{"formula": "cubic Pt₆Cu₂B", "sg": "Fm3̄m, no. 225", "xc": "PET-MAD, harmonic (on a structure that the potential relaxed and DFT didn't)", "MLIP ratio of the top to the bottom of the first phonon gap (1 if gapless)": 2.66, "zero-point vibrational energy (ZPVE) from a machine-learning interatomic potential [meV per atom]": 31.1, "harmonic lattice entropy at 298 K from ML force field phonons [J/(mol K)]": 358.2, "harmonic heat capacity at 298 K by a learned potential [J/(mol K)]": 206.1}
{"formula": "cubic MgIr₄Al₃", "sg": "Im3̄m, no. 229", "xc": "PBEsol, harmonic", "ω_upper/ω_lower for the first phonon band gap (PBEsol, 1 if none)": 1.59, "E_ZPE from PBEsol phonons [meV per atom]": 43.0, "vibrational entropy at 298 K (PBEsol) [J/(mol K)]": 215.2}
{"formula": "cubic BeZn₃Se₄", "sg": "P4̄3m, no. 215", "xc": "GGA-PBEsol", "directionally averaged linear coefficient of thermal expansion (CTE) at 300 K [ppm/K]": 7.336, "Grüneisen γ(300 K)": 0.841, "isobaric heat capacity C_p at T = 300 K [J/(mol K)]": 183.28, "S at 298.15 K [J/(mol K)]": 259.76}
{"formula": "ScYAlN3", "sg": "P3m1", "xc": "PET-OMAD-S (machine-learned potential)", "S at 298.15 K [J/(mol K)]": 100.68}
{"formula": "triclinic Li₉Cr₂F₁₅", "sg": "P1̄, no. 2", "xc": "harmonic phonons (r2SCAN+U, with PBEsol+U's Born charges)", "r2SCAN+U top-to-bottom frequency ratio of the first phonon gap (1 if gapless)": 1, "vibrational zero-point energy at the r2SCAN+U level [meV per atom]": 61.3, "lattice vibrational entropy at 298 K from r²SCAN+U harmonic phonons [J/(mol K)]": 491, "harmonic isochoric heat capacity at 298 K from r2SCAN with a Hubbard U correction [J/(mol K)]": 517}
{"formula": "cubic LaPb₃", "sg": "Pm3̄m, no. 221", "lab value": "linear thermal expansion coefficient = 17.7 10⁻⁶/K (298 K, thermal expansion measured between 77 and 900 K)", "xc": "PET-OMAD-S (machine-learned potential)", "directionally averaged linear coefficient of thermal expansion (CTE) at 300 K [ppm/K]": 25.41, "Grüneisen γ(300 K)": 2.437, "isobaric heat capacity C_p at T = 300 K [J/(mol K)]": 104.52, "S at 298.15 K [J/(mol K)]": 230.28}
{"formula": "cubic Zn₄Se₃S", "sg": "P4̄3m, no. 215", "xc": "GGA-PBEsol", "directionally averaged linear coefficient of thermal expansion (CTE) at 300 K [ppm/K]": 7.028, "Grüneisen γ(300 K)": 0.802, "isobaric heat capacity C_p at T = 300 K [J/(mol K)]": 188.00, "S at 298.15 K [J/(mol K)]": 275.76}
{"formula": "antifluorite Rb₂S", "sg": "Fm3̄m, no. 225", "lab value": "standard entropy = 32 cal/(mol K) (298 K)", "xc": "PET-OMAD-S (machine-learned potential)", "min. optical phonon freq. at Γ (imag. as negative) [cm^-1]": 79.76, "directionally averaged linear coefficient of thermal expansion (CTE) at 300 K [ppm/K]": 31.21, "Grüneisen γ(300 K)": 1.614, "isobaric heat capacity C_p at T = 300 K [J/(mol K)]": 76.59, "S at 298.15 K [J/(mol K)]": 143.40}